[DFT-r2SCAN] PtSn2O6 (space group #58), no spin: volume = 13 Å^3/atom
[optB88-vdW] zinc-blende BAs, +1.6% biaxial strain in the (111) plane: volume = 14 Å^3/atom [experiment: unstrained BAs (F-43m): volume 13.63 Å³/atom (diffraction)]
[DFT-HSE06] MoF3 (space group #62): volume = 15 Å^3/atom [experiment: MoF3 (Pm-3m): volume 14.81 Å³/atom (diffraction)]
[r2SCAN+rVV10] Cs2ZnFe(CN)6 (space group #225): volume = 17 Å^3/atom
[DFT-r2SCAN] Li4ZnIrO6 (space group #5): volume = 9 Å^3/atom
[r2SCAN+rVV10] KRuO4F (space group #146): volume = 15 Å^3/atom
[DFT-r2SCAN] BaHg2As2 (space group I4/mmm): volume = 26 Å^3/atom
[DFT (LDA)] rutile RuO2, -0.5% uniaxial strain along [001]: volume = 10 Å^3/atom [experiment: unstrained RuO2 (P42/mnm): volume 10.45 Å³/atom (diffraction)]
[DFT-PBE] Sc2InYN4 (space group #166): volume = 13 Å^3/atom
[Stillinger-Weber (force field)] HgZnSeTe (space group #8): volume = 28 Å^3/atom
[DFT-PBE] Li2SrSiO4 (space group #121): volume = 11 Å^3/atom
[r2SCAN+rVV10] TaVH2Se4 (space group #6): volume = 16 Å^3/atom
[DFT-r2SCAN] rock-salt InSe: volume = 25 Å^3/atom
[DFT-PBEsol] Lu (space group P63/mmc), +3% biaxial strain in the (0001) plane: volume = 29 Å^3/atom [experiment: unstrained Lu (P63/mmc): volume 29.50 Å³/atom (diffraction)]
[DFT-r2SCAN] YbAu (space group Pm-3m): volume = 23 Å^3/atom [experiment: volume 23.02 Å³/atom (diffraction)]
[DFT-PBEsol] YMg2Cd (space group F-43m): volume = 23 Å^3/atom
[DFT-r2SCAN] ThPaPt2P2 (space group P-6m2): volume = 20 Å^3/atom
[DFT-r2SCAN] KCdAs3O6 (space group R3): volume = 18 Å^3/atom
[DFT-PBE] Li2CaGeO4 (space group #121): volume = 11 Å^3/atom [experiment: volume 10.89 Å³/atom (diffraction)]
[r2SCAN+rVV10] Ge2SiC (space group #115), +3% biaxial strain in the (001) plane: volume = 17 Å^3/atom
[DFT-r2SCAN] Li2Be2SiTe5 (space group #5): volume = 26 Å^3/atom
[PET-OMat-S (machine-learned potential)] Mo2IrCu (space group P4mm): volume = 15 Å^3/atom
[r2SCAN+U] delafossite AgCoO2 (space group #166): volume = 11 Å^3/atom
[DFT-r2SCAN] NaAsS2 (space group Cc): volume = 24 Å^3/atom [experiment: NaAsS2 (P21/c): volume 23.00 Å³/atom (diffraction)]